Crystal, Space group, Case, Method, Remark, Result, expt.
FeRh2Ir9, P4/mmm, -, r²SCAN, -, energy above the convex hull 22 meV/atom; E_coh 6.67 eV per atom; electronic DOS g(E_F) 0.88 per eV per atom; band-structure Sommerfeld coefficient γ_band 24.8 mJ/(mol K²); mass density 19.72 g cm⁻³; formation energy with SOC -0.047 eV per atom, -
Gd2CoAl4Ge2, No. 139, -, PBEsol+DMFT, -, Sommerfeld coefficient γ 5.130 mJ/(mol K²), -
CaMg(TeO3)2, No. 15, -, r²SCAN, -, vibrational contribution to the entropy at 50 K 29 J/(mol K); vibrational contribution to the entropy at 100 K 78 J/(mol K); vibrational contribution to the entropy at 200 K 167 J/(mol K); vibrational contribution to the entropy at 298 K 238 J/(mol K); vibrational contribution to the entropy at 600 K 389 J/(mol K); vibrational contribution to the entropy at 1000 K 510 J/(mol K), -
Zr3Pt2RhZn3, No. 189, -, PBEsol+DMFT, -, Sommerfeld coefficient γ 16.398 mJ/(mol K²), -
MgB, No. 166, -, "r2SCAN+rVV10, harmonic, at constant volume", -, "C_v (r2SCAN, harmonic, T = 298 K) 35.2 J/(mol K)", -
ZrO2, Pca21, -, r²SCAN, -, vibrational contribution to the entropy at 50 K 1.8 J/(mol K); vibrational contribution to the entropy at 100 K 9.6 J/(mol K); vibrational contribution to the entropy at 200 K 31.2 J/(mol K); vibrational contribution to the entropy at 298 K 51.3 J/(mol K); vibrational contribution to the entropy at 600 K 96.0 J/(mol K); vibrational contribution to the entropy at 1000 K 132.3 J/(mol K), "ZrO2 (P21/c): standard entropy 50.4 J/(mol K) (298.15 K, evaluated compilation)"
Co5Pd, No. 164, external pressure of 5 GPa, PBEsol+DMFT, -, Sommerfeld coefficient γ 93.18 mJ/(mol K²), -
Li3La3InSi2, No. 189, -, r²SCAN, -, energy above the convex hull 0.0 meV/atom; E_coh 3.73 eV per atom; electronic DOS g(E_F) 0.28 per eV per atom; band-structure Sommerfeld coefficient γ_band 5.94 mJ/(mol K²); mass density 4.49 g cm⁻³, -
CeYSeS, No. 160, -, r²SCAN, -, energy above the convex hull 0.0 meV/atom; E_coh 5.60 eV per atom; electronic DOS g(E_F) 0.54 per eV per atom; band-structure Sommerfeld coefficient γ_band 5.12 mJ/(mol K²); mass density 5.85 g cm⁻³, -
BeTe, F-43m, -, r²SCAN, -, average linear CTE at 300 K 7.736 10⁻⁶/K; average Grüneisen parameter at 300 K 0.916; C_p(300 K) 41.68 J/(mol K); third-law entropy at 298.15 K 52.54 J/(mol K), "linear thermal expansion coefficient 7.66 10⁻⁶/K (zinc blende, 300 K)"
AlTa4S8, No. 216, -, r²SCAN, -, energy above the convex hull 45 meV/atom; E_coh 5.76 eV per atom; electronic DOS g(E_F) 0.43 per eV per atom; band-structure Sommerfeld coefficient γ_band 13.1 mJ/(mol K²); mass density 6.74 g cm⁻³; formation energy with SOC -1.215 eV per atom, -
LaPdIn, No. 189, -, r²SCAN, -, molar heat capacity at constant volume at 50 K 42.3 J/(mol K); molar heat capacity at constant volume at 100 K 63.6 J/(mol K); molar heat capacity at constant volume at 200 K 71.7 J/(mol K); molar heat capacity at constant volume at 298 K 73.5 J/(mol K); molar heat capacity at constant volume at 600 K 74.4 J/(mol K); molar heat capacity at constant volume at 1000 K 74.7 J/(mol K), -
L12 PtNi3, No. 221, shear strain of +1.2% between the [110] and [001] directions, PBEsol+DMFT, -, Sommerfeld coefficient γ 41.16 mJ/(mol K²), -
Y2AgF7, No. 166, -, r²SCAN, -, molar heat capacity at constant volume at 50 K 56 J/(mol K); molar heat capacity at constant volume at 100 K 122 J/(mol K); molar heat capacity at constant volume at 200 K 193 J/(mol K); molar heat capacity at constant volume at 298 K 219 J/(mol K); molar heat capacity at constant volume at 600 K 241 J/(mol K); molar heat capacity at constant volume at 1000 K 246 J/(mol K), -
Ce5Al, P6/mmm, -, r²SCAN, -, energy above the convex hull 19 meV/atom; E_coh 4.04 eV per atom; electronic DOS g(E_F) 1.82 per eV per atom; band-structure Sommerfeld coefficient γ_band 25.74 mJ/(mol K²); mass density 7.72 g cm⁻³, -
CrNb2S6, No. 12, -, r2SCAN+rVV10, -, molar heat capacity at constant volume at 50 K 39.6 J/(mol K); molar heat capacity at constant volume at 100 K 100.8 J/(mol K); molar heat capacity at constant volume at 200 K 173.7 J/(mol K); molar heat capacity at constant volume at 298 K 198.9 J/(mol K); molar heat capacity at constant volume at 600 K 217.8 J/(mol K); molar heat capacity at constant volume at 1000 K 222.3 J/(mol K), -
Rh2Ni, Pmmn, "(001) surface, 15.5 Å film", PBEsol+DMFT, -, Sommerfeld coefficient γ 23.661 mJ/(mol K²), -
SrAgZn2Al, No. 44, -, r²SCAN, -, energy above the convex hull 50 meV/atom; E_coh 2.48 eV per atom; electronic DOS g(E_F) 0.49 per eV per atom; band-structure Sommerfeld coefficient γ_band 5.80 mJ/(mol K²); mass density 5.56 g cm⁻³, -
C4H12N2S2Zn, No. 15, -, r2SCAN+rVV10, -, molar heat capacity at constant volume at 50 K 52 J/(mol K); molar heat capacity at constant volume at 100 K 94 J/(mol K); molar heat capacity at constant volume at 200 K 149 J/(mol K); molar heat capacity at constant volume at 298 K 195 J/(mol K); molar heat capacity at constant volume at 600 K 311 J/(mol K); molar heat capacity at constant volume at 1000 K 393 J/(mol K), -
amorphous Ga29Sb18Se29S24, -, -, r2SCAN+rVV10, a learned potential made the glass, vibrational entropy S_vib at 300 K 4.43 k_B per atom; zero-point energy per atom 31.0 meV/atom, -
V4C2AsP, No. 187, -, r²SCAN, -, energy above the convex hull 6 meV/atom; E_coh 5.72 eV per atom; electronic DOS g(E_F) 0.50 per eV per atom; band-structure Sommerfeld coefficient γ_band 9.52 mJ/(mol K²); mass density 6.08 g cm⁻³, -
MoCoGe, No. 62, -, PBEsol+DMFT, -, Sommerfeld coefficient γ 7.020 mJ/(mol K²), -
Co2Pt2Cu3, No. 12, -, PBEsol+DMFT, -, Sommerfeld coefficient γ 128.24 mJ/(mol K²), -
LaCo2Ga2B, No. 123, shear strain of +2.25% between the [100] and [001] directions, PBEsol+DMFT, -, Sommerfeld coefficient γ 31.584 mJ/(mol K²), -
ThCr2Si2, No. 139, -, r²SCAN, -, energy above the convex hull 0.0 meV/atom; E_coh 5.02 eV per atom; electronic DOS g(E_F) 0.33 per eV per atom; band-structure Sommerfeld coefficient γ_band 3.85 mJ/(mol K²); mass density 7.25 g cm⁻³; formation energy with SOC -0.575 eV per atom, "density 7.53 g/cm³ (ThCr2Si2 type, X-ray density, X-ray diffraction)"
InSb2Se, No. 160, -, r2SCAN+rVV10, -, energy above the convex hull 80 meV/atom; E_coh 2.98 eV per atom; electronic DOS g(E_F) 0.40 per eV per atom; band-structure Sommerfeld coefficient γ_band 3.72 mJ/(mol K²); mass density 6.35 g cm⁻³; formation energy with SOC -0.246 eV per atom, -
LuPt2Cu3, R3m, -, r²SCAN, -, energy above the convex hull 33 meV/atom; E_coh 5.15 eV per atom; electronic DOS g(E_F) 0.30 per eV per atom; band-structure Sommerfeld coefficient γ_band 4.26 mJ/(mol K²); mass density 14.09 g cm⁻³; formation energy with SOC -0.570 eV per atom, -
Sc3Te4, No. 55, -, r2SCAN+rVV10, -, energy above the convex hull 0.0 meV/atom; E_coh 4.69 eV per atom; electronic DOS g(E_F) 0.35 per eV per atom; band-structure Sommerfeld coefficient γ_band 5.74 mJ/(mol K²); mass density 5.38 g cm⁻³; formation energy with SOC -1.446 eV per atom, -
Ti2NiIr9, P4/mmm, -, r²SCAN, -, energy above the convex hull 45 meV/atom; E_coh 7.00 eV per atom; electronic DOS g(E_F) 0.89 per eV per atom; band-structure Sommerfeld coefficient γ_band 25.1 mJ/(mol K²); mass density 18.61 g cm⁻³; formation energy with SOC -0.490 eV per atom, -
amorphous 58.7Al2O3·41.3HfO2, -, -, r2SCAN+rVV10, a learned potential made the glass, vibrational entropy S_vib at 300 K 1.83 k_B per atom; zero-point energy per atom 84.3 meV/atom, -
DyCuCd, No. 189, -, r²SCAN, -, vibrational contribution to the entropy at 50 K 20.4 J/(mol K); vibrational contribution to the entropy at 100 K 55.2 J/(mol K); vibrational contribution to the entropy at 200 K 101.7 J/(mol K); vibrational contribution to the entropy at 298 K 130.5 J/(mol K); vibrational contribution to the entropy at 600 K 182.1 J/(mol K); vibrational contribution to the entropy at 1000 K 220.2 J/(mol K), -
TaNb6Pd, No. 200, -, r²SCAN, -, energy above the convex hull 48 meV/atom; E_coh 6.39 eV per atom; electronic DOS g(E_F) 1.50 per eV per atom; band-structure Sommerfeld coefficient γ_band 28.32 mJ/(mol K²); mass density 9.81 g cm⁻³; formation energy with SOC -0.066 eV per atom, -